{"compound": "PaOsSn", "space_group": "P-62m", "method": "r2SCAN", "electronic DOS at the Fermi energy [per eV per atom]": 0.37}
{"compound": "Mg2ZnP2", "space_group": "P3m1", "system": "hole carriers", "method": "r2SCAN+SOC", "absolute Seebeck coefficient S(T = 900 K) at doping level N = 1e+18 cm⁻³ [uV/K]": 681, "absolute Seebeck coefficient S(T = 900 K) at doping level N = 1e+19 cm⁻³ [uV/K]": 487, "absolute Seebeck coefficient S(T = 900 K) at doping level N = 1e+20 cm⁻³ [uV/K]": 297, "absolute Seebeck coefficient S(T = 900 K) at doping level N = 1e+21 cm⁻³ [uV/K]": 137}
{"compound": "brookite TiO2", "space_group": "Pbca", "system": "+1.5% biaxial strain parallel to (001), zero out-of-plane strain", "method": "PBEsol", "electron band mass [m0]": 1.77, "experiment": "unstrained TiO2 (anatase, I41/amd): electron mass = 1 m_e (single crystal)"}
{"compound": "Nb3Al3C", "space_group": "Fd-3m", "method": "r2SCAN", "phonon energy at 50% accumulation of the 77 K electrical resistivity [meV]": 19}
{"compound": "cubic NaCl(100)/cubic CoAl2O4(100)", "method": "r2SCAN+rVV10", "shortest distance across the interface [Å]": 2.13, "interface dipole barrier [eV]": -2.22}
{"compound": "body-centered cubic Al", "system": "external pressure of 10 GPa", "method": "r2SCAN", "cell volume per atom [A^3/atom]": 15, "experiment": "Al (Fm-3m) at ambient pressure: volume = 16.60 Å³/atom (diffraction)"}
{"compound": "C6H8BKN4", "space_group": "Cmc21", "method": "r2SCAN+rVV10", "centroid of the K-projected phonon DOS [1/cm]": 124, "centroid of the B-projected phonon DOS [1/cm]": 762, "centroid of the C-projected phonon DOS [1/cm]": 838, "centroid of the N-projected phonon DOS [1/cm]": 746, "centroid of the H-projected phonon DOS [1/cm]": 1582}
{"compound": "Pr3MoO7", "space_group": "P212121", "method": "r2SCAN+U shifted to the HSE06 gap", "index of refraction along a at a wavelength of 589 nm": 2.29, "RI at 589 nm (along b)": 2.29, "refractive index n in the crystallographic c direction at λ = 589 nm": 2.40}
{"compound": "SbAsTeSe2", "space_group": "R3m", "system": "Se vacancy, site 3a at 0 0 0.39", "method": "DD-RSH-CAM", "remark": "further charges may be stable", "(2+/+) defect level above the top of the valence band [eV]": 0.33, "(2+/+) defect level below the bottom of the conduction band [eV]": 0.00, "(+/0) defect level above the top of the valence band [eV]": 0.33, "(+/0) defect level below the bottom of the conduction band [eV]": 0.00}
{"compound": "RbDyO2", "space_group": "R-3m", "system": "Ba on the Rb site (BaRb), under the most favorable growth conditions for the defect", "method": "r2SCAN with HSE06 band edges", "remark": "further charges may be stable", "defect formation energy at mid-gap [eV]": -0.16}
{"compound": "TaS2 (1T polytype, 2 layers)", "method": "r2SCAN+rVV10", "remark": "this method failed a lab check: work of separation", "work of separation [J m-2]": 0.352}
{"compound": "MgP2", "space_group": "Pna21", "system": "vanadium on the P site", "method": "r2SCAN, against HSE06's band edges", "donor CTL below the CB minimum [eV]": 1.19, "acceptor ionisation energy (E_A − E_V) [eV]": 0.86, "energy separation between the deepest defect level and the nearest band edge [eV]": 0.86, "defect-related photoluminescence (PL) peak energy [eV]": 0.73, "classical carrier capture barrier ΔE_b [eV]": 0.39}
{"compound": "Pt5Se4", "space_group": "P21/c", "system": "at 600 K", "method": "r2SCAN", "median group velocity of heat-carrying phonons along the direction of lowest thermal conductivity [km s⁻¹]": 1.3, "κ-weighted median phonon lifetime for transport along the least conductive direction [ps]": 28}
{"compound": "La2NiPt4Si3", "space_group": "P-4m2", "method": "r2SCAN", "local magnetic moment on Ni [μ_B]": 0.28}
{"compound": "MnGaAlSe4", "space_group": "I-4", "method": "r2SCAN+rVV10", "valence-band separation E_v1 − E_v2 within the VBM spin channel [eV]": 0.11}
{"compound": "Na2Ta3S8", "space_group": "C2/m", "method": "r2SCAN", "D(E_F) with spin-orbit interaction [per eV per atom]": 0.19, "cohesive energy including spin-orbit coupling [eV per atom]": 4.90}
{"compound": "Ra3MnO5", "space_group": "I4/mcm", "method": "r2SCAN+U", "size of the spin moment per manganese atom with spin-orbit interaction included [μ_B]": 2.38}
{"compound": "RuP3O9", "space_group": "P-1", "method": "r2SCAN", "remark": "without LO-TO splitting", "highest phonon wavenumber at q = 0 (without LO–TO splitting) [1/cm]": 1258}
{"compound": "Cs2SnHgCl6", "space_group": "R-3", "system": "at the lattice parameters of Cs2SnHgBr6", "method": "PBEsol", "lowest optical phonon frequency at Γ (imaginary shown as negative) [1/cm]": -41.78}
{"compound": "TiV3O9", "space_group": "Cc", "method": "r2SCAN+U", "remark": "the magnetic order is undecided", "largest atom-resolved magnetic moment [μ_B]": 0.57, "saturation magnetic polarisation J_s [T]": 0.06, "energy by which FM order is favored over the best competing order [meV per magnetic atom]": 1}
{"compound": "LaY2In3", "space_group": "P4/mmm", "system": "Al substituting for In (14-fold site), 1 in 12", "method": "MACE-MPA-0 (machine-learned potential)", "substitution energy [eV]": 0.3}
{"compound": "FePt2In", "space_group": "P4/mmm", "method": "PBEsol", "remark": "not the ground state", "cell volume per atom [A^3/atom]": 15}
{"compound": "Rb2CuAuC4", "space_group": "P4/mmm", "system": "3 + 3 superlattice", "method": "r2SCAN+D3(BJ)", "remark": "doubtful: it includes the strain energy of another functional's geometry", "E_f [eV per atom]": 0.2}
{"compound": "MgTiIr2", "space_group": "Fm-3m", "method": "r2SCAN", "rms vibrational amplitude of magnesium along a single axis at T = 0 K [Å]": 0.047, "rms vibrational amplitude of titanium along a single axis at T = 0 K [Å]": 0.038, "rms vibrational amplitude of iridium along a single axis at T = 0 K [Å]": 0.027}